Ti5Co [P4/mmm] by BEEF-vdW → heat of formation -0.11 eV per atom
MoSe2 [C2/m], (100) in-plane biaxial strain of +1.5% by DFT-LDA → strain-induced change in total energy 5.153 meV/atom, mean in-plane stress σ∥ (positive = tensile) 2.727 GPa
Pt2Y3Si4 [C2/m] by r²SCAN (remark: metallic, and in good metals electrons carry most of the heat) → ratio of bulk modulus to shear modulus 1.94, compressional wave velocity 5.23 km/s, transverse acoustic velocity 2.89 km/s, Debye sound velocity vD 3.22 km/s, Debye characteristic temperature 355 K, κ_min 0.84 W/(m·K)
La2Ni4CuSi3 [P-4m2] by rSCAN → electronic DOS in a window of about ±0.2 eV centered on the Fermi energy 0.656 states/eV per atom
Bi4Pt2Li [R-3m] by r²SCAN+D4 → calculated band gap 0.00 eV
Mo5N6 [P6_3/mcm] by r²SCAN → worst-axis ρ0λ 78.0 ×10⁻¹⁶ Ω m²
2H-MoS2, T/K = 600 by r²SCAN+rVV10 → phonon frequency at which cumulative κ_lat reaches 50% of the total 108 cm^-1, phonon frequency at which cumulative κ_lat reaches 90% of the total 170 cm^-1
GaN (110) [F-43m] with a V2C (010) [Pbcn] overlayer by r²SCAN+rVV10 with HSE06 band edges (remark: this method failed a lab check: a barrier's change between two metals on one substrate) → n-type Schottky barrier height 0.628 eV, p-type Schottky barrier height 2.38 eV
SbOBr [C2/m] by r²SCAN+rVV10 → electron effective mass me* at 14° from a 0.37 m_0, electron effective mass along the b axis 0.38 m_0, electron effective mass at 14° from the normal to the ab plane 0.90 m_0
VHf2S3Te3 [P3m1] by rVV10 → lowest zone-centre optic mode frequency (negative when imaginary) 18.19 cm^-1
Rb2Se2 [P-62m], interstitial H, in the growth that favours it most by r²SCAN+rVV10 with HSE06 band edges (remark: further charges may be stable) → formation energy (EF = Eg/2) 0.90 eV
TaAlO4 [Pnc2] by r²SCAN (remark: without LO-TO splitting) → highest phonon wavenumber at q = 0 (without LO–TO splitting) 893 cm^-1
In7Rh4La3 [C2/m] by r²SCAN → volume-normalized absorption cross section of a small nanosphere in water (400–700 nm) 19 μm²/μm³, volume-normalized absorption cross section of a small nanosphere in water (700–1350 nm) 5.1 μm²/μm³
RuScSbO6 [P4_2nm] by HSE → ε_inf 5.19, refr. index 2.28, linear birefringence 0.167, normal-incidence reflectivity from ε∞ 0.152, electronic contribution to the polarizability 14.3 Å³ per formula unit
MnBa2SbO6 [I4/mmm] by r²SCAN+U → magnetic moment per atom 0.40 μB/atom
ZnSeO3·H2O [P2_1/c] by r²SCAN+rVV10 (remark: without LO-TO splitting) → highest phonon wavenumber at q = 0 (without LO–TO splitting) 3551 cm^-1
Mo3W [Cmmm] by r²SCAN (remark: metallic, and in good metals electrons carry most of the heat) → Wiedemann–Franz electronic thermal conductivity at 300 K 130 W/(m·K), ratio of bulk modulus to shear modulus 2.09, compressional wave velocity 6.11 km/s, transverse acoustic velocity 3.30 km/s, Debye sound velocity vD 3.69 km/s, Debye characteristic temperature 438 K, κ_min 1.1 W/(m·K)
InNa5S4 [P2_1/m] by HSE → calculated band gap 3.06 eV
ZnMgS2 [P-4m2], hydrogen interstitial (H_i) by r²SCAN, against HSE06's band edges → EC − ED 1.46 eV, distance of the deepest charge transition level from the closer band edge 1.46 eV, EA − EV 2.35 eV, defect formation energy of interstitial hydrogen in the +1 charge state for EF at the top of the valence band -0.10 eV
CuFeSb [C2/m] by HSE → calculated band gap 0.00 eV
Ta2PtSe7 [C2/m] by vdW-DF3-opt2 → heat of formation -0.63 eV per atom
VTiC2, film, in (11-20) orientation,, ~7 Å thick, indexed on the ordered crystal's axes by HSE → calculated band gap 0.00 eV
SnFeCu2S4 [P-42m] by HSE → calculated band gap 1.03 eV [measured: SnFeCu2S4 (tetragonal stannite, I-42m): band gap = 1.39 eV (powder, UV-Vis-NIR absorption)]
RuPd3Ge2Si2 [P4mm], +0.75% biaxial strain in the (001) plane by MS0 → electronic DOS in a window of about ±0.2 eV centered on the Fermi energy 0.194 states/eV per atom, near-EF spin polarization 14.85 %, maximum atom-resolved spin moment 0.567 μB